| Formula | Symmetry | System | Method | Remark | Result | experiment |
|---|---|---|---|---|---|---|
| NdPt4Ge12 | Im-3 | - | r2SCAN meta-GGA | - | R(450 nm) 56 %; R(550 nm) 45 %; R(633 nm) 48 %; R(650 nm) 48 % | - |
| LaPdP | No. 194 | - | HSE06 with spin–orbit coupling | - | 300 K conductivity-to-relaxation-time ratio (undoped) 57 ×10¹⁸ per Ω m s; 600 K conductivity-to-relaxation-time ratio (undoped) 58 ×10¹⁸ per Ω m s; 900 K conductivity-to-relaxation-time ratio (undoped) 62 ×10¹⁸ per Ω m s | - |
| LiAg2US4 | P2/m | - | r2SCAN meta-GGA | - | average volume per atom 19.9 Å³/atom | - |
| Tl2GeSe3 | P-1 | - | r2SCAN+rVV10 | - | ⟨q_Bader⟩(Tl) 0.57 e; ⟨q_Bader⟩(Ge) 1.00 e; ⟨q_Bader⟩(Se) -0.72 e | - |
| Cu2CdSnSe2S2 | No. 5 | N_{Se} center, at the allowed chemical potentials that minimize its formation energy | r2SCAN with HSE06 band edges | - | formation energy with the Fermi level at midgap 3.08 eV | - |
| anatase TiO2 | No. 141 | - | r2SCAN meta-GGA | - | average volume per atom 11.4 Å³/atom | volume = 11.37 Å³/atom (298 K, diffraction) |
| SiP | No. 194 | - | r2SCAN+rVV10 | - | average volume per atom 20.6 Å³/atom | SiP (Cmc21): volume = 20.64 Å³/atom (293 K, diffraction) |
| LaCuAu2 | No. 15 | - | r2SCAN meta-GGA | - | spectral width of the hyperbolic regime 0.00 eV; ⟨ε_2^inter⟩ (800–2500 nm) 30 | - |
| ScMgIr2Ga2 | No. 164 | - | r2SCAN meta-GGA | - | Re ε_r at 633 nm wavelength -4.1; imaginary part of the dielectric constant at a wavelength of 633 nm 24 | - |
| Pb5SnS2Te4 | No. 6 | under biaxial strain of -3.6% in the (100) plane | r2SCAN meta-GGA | - | a-axis length 8.108 Å; lattice parameter b 4.317 Å; c-axis lattice parameter 10.73 Å; volumetric mass density 7.646 g cm⁻³; mean nearest-neighbour distance 2.965 Å; distance from lead to the closest atom in its first coordination shell 2.871 Å | - |
| bilayer NbRhTe4 | - | - | r2SCAN+rVV10 | this method failed a lab check: work of separation | work of adhesion (W_ad) 0.371 J m⁻² | - |
| LaAgGa2Al4 | No. 123 | - | r2SCAN meta-GGA | - | R(450 nm) 56 %; R(550 nm) 53 %; R(633 nm) 53 %; R(650 nm) 54 % | - |